Within r2SCAN, half-Heusler BiPdSc (F-43m) is found to have a compression modulus of 97 GPa. Within r2SCAN, BiAg₅Mg₄ (P4/mmm) is found to have a compression modulus of 69 GPa. Within HSE06, GaMgCr₈ (P-1) is found to have a compression modulus of 218 GPa. Within HSE12s, PdAuZn (I4mm) (remark: doubtful: it relaxed to a cell whose proportions differ from the given one's by over 8%) is found to have a compression modulus of 136 GPa. Within SevenNet-0 (machine-learned potential), Rh₆MoTa (P-6m2) is found to have a compression modulus of 247 GPa. Within r2SCAN0, Reuss's bound, as under hydrostatic pressure, calcite CaCO3 (R-3c) is found to have a compression modulus of 82 GPa. When it is measured, the bulk modulus is 73.3 GPa (calcite, 298 K). Within r2SCAN, RuLa₂N₃ (Immm) is found to have a compression modulus of 159 GPa. CrCuP₂S₆ (P2₁/c) was studied in r2SCAN+rVV10, where its compression modulus equals 38 GPa. Within r2SCAN, Ga₂Rh₃Y (P6/mmm) is found to have a compression modulus of 162 GPa. Within r2SCAN, Ru₂CaO₆ (P-31m) is found to have a compression modulus of 111 GPa. Within PBEsol, SnMgCs₂S₄ (I-42m) is found to have a compression modulus of 24 GPa. Within r2SCAN+rVV10, MnSr₄P₄ (P4₂/nmc) is found to have a compression modulus of 51 GPa. GaIn₆Sb₇ (R3) was studied in PBEsol, where its compression modulus equals 44 GPa. Within r2SCAN+rVV10, Ba₃Se₂S (P-3m1) is found to have a compression modulus of 43 GPa. InKBr₄ (Pnna) was studied in r2SCAN+rVV10, where its compression modulus equals 14 GPa. C₂₆H₃₂Cl₂N₄NiO₂ (P-1) was studied in r2SCAN+rVV10, where its compression modulus equals 16 GPa. Within r2SCAN, B2 AuZn (Pm-3m) is found to have a compression modulus of 137 GPa. When it is measured, the bulk modulus is 138.4 GPa (single crystal, from measured elastic constants). rutile GeO₂ was studied in r2SCAN, where its compression modulus equals 252 GPa. Experiment gives it a bulk modulus of 259 GPa (single crystal, ultrasonics). Within r2SCAN, Rh₅Mn₄Mg (P4/mmm) is found to have a compression modulus of 167 GPa. Within r2SCAN, IrZnF₆ (P-31c) is found to have a compression modulus of 49 GPa. BaInCrF6 (P3m1) was studied in r2SCAN+U, where its compression modulus equals 48 GPa. Within PET-OMAD-S (machine-learned potential), Y₃Mg₅ (I4/mmm) is found to have a compression modulus of 39 GPa. Within HSE06, In₂AuNb (P4/mmm) is found to have a compression modulus of 128 GPa. Sc9GaAl2 (P4/mmm) was studied in r2SCAN, where its compression modulus equals 65 GPa.